Computed values

monoclinic ZrO2 in P21/c, C on O's site next to F on O's site by HSE06 (remark: C_O–F_O(+7) may not be converged; shallow levels aren't counted) -> highest stable q 7 e
Na₃Ca₂EuBiSb₂ in Amm2, No. 38 by r²SCAN+rVV10 -> magnetic moment 0.78 Bohr magnetons per atom
BaMgF₄ (barium magnesium fluoride) in Cmc2₁, No. 36 by a hybrid's calculation of manganese's light (HSE06 ΔSCF on r²SCAN+U's structure, scaled to measurement) -> Mn²⁺ photoluminescence (PL) energy 2.136 eV
EuSn₃ in Pm-3m, No. 221, (111) face, outermost layer EuSn₃, subsurface EuSn₃ by r2SCAN -> outward shift δz of outer Sn atoms with respect to mid-slab -0.03 angstrom, outward shift δz of outer Eu atoms with respect to mid-slab -0.09 angstrom
phosphorene on SiH by r²SCAN+rVV10 -> adhesion energy 10.32 meV/Å², interfacial distance 2.70 angstrom, interface dipole potential step 0.029 eV
InBPSb in R3m, No. 160 by SevenNet-0 (machine-learned potential) (remark: doubtful: it relaxed to a cell whose proportions differ from the given one's by over 8%) -> minimum optical phonon frequency ω_min at the Γ point (imaginary modes negative) 21.24 cm-1
orthorhombic Ti₂NbAl, (221) face by r2SCAN -> WF 4.31 eV
RbKBaSrI₆ in R3, No. 146 by MS-PBEl -> formation enthalpy -1.78 eV/atom
Pu(PO4)F in Pnma by r²SCAN shifted to the HSE06 gap -> refractive index n (λ → ∞) 1.85, high-frequency dielectric constant 3.42, n at 589 nm 1.91, optical anisotropy Δn in the long-wavelength limit 0.098, birefringence Δn at 589 nm 0.123, reciprocal dispersive power 14
FrRbH₂ in P4/mmm, No. 123 by r²SCAN+rVV10 -> DOS effective mass m_d* of the conduction band 0.80 mₑ, electron effective density of states (Nc) at room temperature 1.8e+19 per cm³, energy of the next conduction band above the lowest one 0.50 eV, m_h 0.68 mₑ, m*_DOS,h 1.1 mₑ, effective density of states in the valence band at room temperature 3e+19 per cm³
KAgMgS₂ in P2/c, No. 13 by SevenNet-l3i5 (machine-learned potential) (remark: without LO-TO splitting) -> highest phonon wavenumber at q = 0 (without LO–TO splitting) 342 cm-1
NbPd₂Au₂ in C2/m, No. 12 by r2SCAN -> main component V_zz of the EFG tensor at Nb -4.02 ×10²¹ V/m², η of the EFG at Nb 0.73, absolute value of the nuclear quadrupole coupling constant of niobium 31.1 MHz, frequency of the uppermost Nb NQR line 4.95 MHz, main component V_zz of the EFG tensor at Pd -4.26 ×10²¹ V/m², η of the EFG at Pd 0.30
SrAg₂As₂O₇ in C2, No. 5 by AFQMC on cohesion (against r²SCAN) -> auxiliary-field quantum Monte Carlo correction to the cohesive energy 0.02 eV/atom
InSbSe in Cm, No. 8 by r²SCAN+rVV10 -> phonon contribution to the Helmholtz free energy (T = 50 K) 21 meV per atom, phonon contribution to the Helmholtz free energy (T = 100 K) 14 meV per atom, phonon contribution to the Helmholtz free energy (T = 200 K) -14 meV per atom, phonon contribution to the Helmholtz free energy (T = 298 K) -54 meV per atom, phonon contribution to the Helmholtz free energy (T = 600 K) -219 meV per atom, phonon contribution to the Helmholtz free energy (T = 1000 K) -498 meV per atom
AuSn in Pnma, No. 62 by r2SCAN -> interband ε_2 at 3 eV 9.3, interband ε_2 at 5 eV 4.5
Pb2GeTe2F2 in P-4m2, on the lattice of Ba2GeTe2F2 by HSE06 -> minimum optical phonon frequency ω_min at the Γ point (imaginary modes negative) -74.69 cm-1
CH₃Cl in Cmc2₁, No. 36 by HSE06+D3 -> largest Cl–ligand distance in the first coordination shell 1.774 angstrom
MgSe (magnesium selenide) in P4₂/mnm, No. 136, under biaxial strain of -0.8% in the (100) plane by evGW@r²SCAN -> calculated smallest valence-to-conduction band gap at the same k-point 4.945 eV [experiment: unstrained MgSe (zinc blende, F-43m): band gap 4.05 eV (300 K)]
TiTaMo₆ in Amm2, No. 38 by r2SCAN -> DOS near E_F (about ±0.2 eV) 0.519 states/eV per atom
Ba2Ca(PO4)2 in C2/m by r2SCAN -> energy above the convex hull 60 meV per atom, cohesive energy of the solid 5.83 eV/atom, ρ_calc 3.76 g/cm³
Cu2AlBS4 in I-4 by r2SCAN -> mean atoms-in-molecules (AIM) charge on Cu 0.52 e, mean atoms-in-molecules (AIM) charge on Al 2.33 e, mean atoms-in-molecules (AIM) charge on B 1.60 e, mean atoms-in-molecules (AIM) charge on S -1.25 e
K₂LiCu₃F₁₂ in C2, No. 5 by r2SCAN -> energy above the convex hull 25 meV per atom, cohesive energy of the solid 3.59 eV/atom, ρ_calc 3.34 g/cm³
NaNbO3 in P4mm by HSE06+BSE -> binding energy of the first direct exciton 0.541 eV, spectral position of the lowest-energy bright exciton 3.517 eV, onset of the high-absorption region (α ≥ 10/μm) 3.367 eV, R at 589 nm 16.36 %, n at 589 nm 2.358
Bi₇Ta₃O₁₈ in C2/m, No. 12, oxygen-site vacancy (V_O), 8j site at (0.19, 0.2, 0.92), most favorable growth conditions for the defect by r²SCAN with HSE06 band edges (remark: further charges may be stable; The perfect crystal gains by a distortion that a defect or a carrier set off in another calculation, so it is probably unstable at 0 K, and these numbers are for the undistorted form) -> energy of defect formation with the Fermi level at the gap centre 0.46 eV